With PET-OMAD-S (machine-learned potential), we obtain for Ga5N3Se3 (Pmm2) a formation energy per atom of -0.4 eV atom⁻¹.
With r²SCAN+U, we obtain for Mg2MnO4 (Cmmm) (T = 600 K) a median free path of the heat carriers of 10 nm, a median phonon group velocity (heat-carrying modes) of 4.6 km s⁻¹ and a thermal-conductivity-weighted median phonon lifetime of 2.1 ps.
With PET-OMat-S (machine-learned potential), we obtain for YAuSe2 (R-3m) a wavenumber of the lowest-lying optical phonon at the Brillouin zone centre (negative if imaginary) of 52.60 cm^-1.
Calculations on GeSi2As3 (C2/m) with r²SCAN+rVV10 (remark: without LO-TO splitting) yield a highest phonon wavenumber at q = 0 (without LO–TO splitting) of 490 cm^-1.
Calculations on cubic LaZn(110)/cubic CoSi(110) with r²SCAN+rVV10 yield a work of separation of 2.68 J m⁻², a closest atomic contact across the interface of 2.53 Å and a ΔΦ (LaZn relative to CoSi) of -1.86 eV.
With r²SCAN+U, we obtain for TiV2MoO6 (R3) an averaged Ti self-IFC of 279 N/m, an averaged V self-IFC of 252 N/m, an averaged Mo self-IFC of 344 N/m and an averaged O self-IFC of 197 N/m.
Calculations on Ba3Ge2B6O16 (P-1) with r2SCAN meta-GGA yield a pressure coefficient of the band gap dE_g/dP of 38.4 meV/GPa, a calculated V(dE_g/dV) of -3.03 eV, a calculated dE_g^dir/d ln V of -2.56 eV and a bulk modulus of 78.8 GPa.
With HISS+SOC, we obtain for rock-salt tin telluride (uniaxial strain ε = +1% along [110]) a cell volume per atom of 32 Å³/atom. When unstrained SnTe (Fm-3m) is measured, the volume is 31.55 Å³/atom (diffraction).
With rev-vdW-DF2, we obtain for L12 Ni3Ge (Pm-3m) a wavenumber of the lowest-lying optical phonon at the Brillouin zone centre (negative if imaginary) of 160.0 cm^-1.
Calculations on calcium oxide with derived from r²SCAN and from AFQMC on cohesion (with the RPA's size correction) yield an atomization energy per unit volume calculated with AFQMC of 0.401 eV/Å³.
Calculations on boron sulfide (Cmc21) (uniaxial strain ε = +1% along [100]) with r2SCAN meta-GGA yield a total (electronic + ionic) dielectric constant of 8.
Calculations on ZrPd2Cd (Fm-3m) with r2SCAN meta-GGA yield a ħω_p (intraband, unscreened) of 5.20 eV, a lowest plasmon frequency of 12.00 eV, an opaque-surface solar absorptance α_sol of 41 %, a luminous transmittance T_lum for a 10 nm thin film of 38 % and an interband ε_2 averaged over 800–2500 nm of 30.
With r2SCAN meta-GGA, we obtain for BaPdTeO6 (P312) a F_vib including zero-point energy at 50 K of 69 meV/atom, a F_vib including zero-point energy at 100 K of 67 meV/atom, a F_vib including zero-point energy at 200 K of 57 meV/atom, a F_vib including zero-point energy at 298 K of 40 meV/atom, a F_vib including zero-point energy at 600 K of -48 meV/atom and a F_vib including zero-point energy at 1000 K of -218 meV/atom.
Calculations on Nb2V4N3 (C2) with HSE06 hybrid DFT yield a cell volume per atom of 11 Å³/atom.
Calculations on HfTi7MnB18 (R3m) (double counting: following, bands: r2scan, kelvin: 600) with r²SCAN+DMFT at 600 K yield a DMFT magnetic-ion character of the band-edge states (lesser of the two edge values, 0 if there is no gap or a broad band defines it) of 0.00 %.
Calculations on half-Heusler MgNiBi with r2SCAN meta-GGA (remark: without LO-TO splitting) yield a highest phonon wavenumber at q = 0 (without LO–TO splitting) of 227 cm^-1.
With HSE06 hybrid DFT, we obtain for CsRb2VSe4 (I-42m) a calculated E_g (direct) of 2.12 eV and a calculated band gap including spin-orbit coupling of 2.08 eV.
Calculations on delafossite PtCoO2(01-12) deposited on cubic ZrO2(110), fit 3 with r²SCAN+rVV10 with HSE06 band edges (remark: this method failed a lab check: a barrier's change between two metals on one substrate) yield an n-SBH of 2.28 eV and a p-SBH of 2.72 eV.
With r2SCAN meta-GGA, we obtain for MgLuZn (P-62m) (at the lattice parameters of MgLaZn) a wavenumber of the lowest-lying optical phonon at the Brillouin zone centre (negative if imaginary) of 59.81 cm^-1.
Calculations on Ti2TaNbCo4Al4 (Cm) ((001)-plane biaxial strain: +1.5%) with r2SCAN meta-GGA yield a longest Ta bond length in the first coordination shell of 2.975 Å and a (001) out-of-plane strain of -1.507 %.
Calculations on CaZn2F6 (C2/m) with r2SCAN meta-GGA yield a Fröhlich coupling constant α for electrons of 4.66, a polaron binding energy for electrons of 219 meV, a conduction-band polaron mass of 1.8 m_e, a hole–LO-phonon Fröhlich coupling α_h of 12.5 and an averaged LO-phonon energy E_LO of 44 meV.
Calculations on C6H10CuN2O6S (P-1) with r²SCAN+rVV10 yield a number of electrons in occupied 2p states per C atom of 2.3, a normalized first moment of the occupied C 2p projected density of states about the VBM of -6.14 eV, a number of electrons in occupied 2p states per O atom of 4.7, a normalized first moment of the occupied O 2p projected density of states about the VBM of -4.12 eV, a number of electrons in occupied 3p states per S atom of 3.9 and a normalized first moment of the occupied S 3p projected density of states about the VBM of -2.98 eV.
Calculations on Ba8As4Br3Cl (R-3m) with HSE06 hybrid DFT yield a calculated band gap including spin-orbit coupling of 1.70 eV.
With r²SCAN+rVV10, we obtain for monoclinic BiSe2(100)/tetragonal BaTiO3(100) a work of separation of 0.68 J m⁻², a closest atomic contact across the interface of 2.30 Å and an interfacial dipole shift of 0.40 eV.
Calculations on LiAlTe2 (I-42d) with r²SCAN+rVV10 yield a Pugh's ductility index (B/G) of 2.23, a longitudinal sound velocity of 3.55 km s⁻¹, a S-wave velocity V_S of 1.88 km s⁻¹, a mean acoustic wave velocity of 2.10 km s⁻¹, a Debye temperature of 202 K and a theoretical minimum κ_L of 0.42 W m-1 K-1.
With r²SCAN and r²SCAN+rVV10, we obtain for lead diselenide (C2/m) (remark: has imaginary modes) an ε_∞ of 11.3, a RI of 3.36, an optical anisotropy Δn of 0.519, a below-gap reflectance of 0.293, an electronic contribution to the polarizability of 16.6 Å³ per formula unit and a highest polar LO phonon frequency of 146 cm^-1.
Calculations on ordered Cs0.8K0.2Br (I4/mmm) with r²SCAN+rVV10 yield an E above hull of 51 meV/atom, a cohesive energy per atom of 3.14 eV atom⁻¹ and a ρ of 3.58 g/cc.
With MS2, we obtain for wurtzite GaN (P63mc) a cell volume per atom of 11 Å³/atom. When it is measured, the volume is 11.52 Å³/atom (diffraction).
Calculations on Zn3BeS4 (P-43m) with r²SCAN shifted to the HSE06 gap yield a static refractive index n(0) of 2.28, an ε_∞ of 5.18, an index of refraction at 589 nm of 2.35, an Abbe number V_d of 23, a photon energy hν at the 1 per micron onset of direct absorption of 4.04 eV and a calculated absorption onset energy minus bandgap of 0.02 eV.
Calculations on SrHfRh2 (P4/mmm) with r2SCAN meta-GGA yield an abs. cross section per particle volume (small sphere in water, 400–700 nm) of 21 μm²/μm³ and an abs. cross section per particle volume (small sphere in water, 700–1350 nm) of 7.1 μm²/μm³.
With r2SCAN meta-GGA, we obtain for Li4RhIrGa2 (P-4m2) an average Bader charge of Li of 0.84 e, an average Bader charge of Rh of -1.42 e, an average Bader charge of Ir of -1.82 e and an average Bader charge of Ga of -0.06 e.
Calculations on Au4In2Bi3 (C2/m) with r²SCAN+rVV10 yield a formation energy per atom of 0.0 eV atom⁻¹.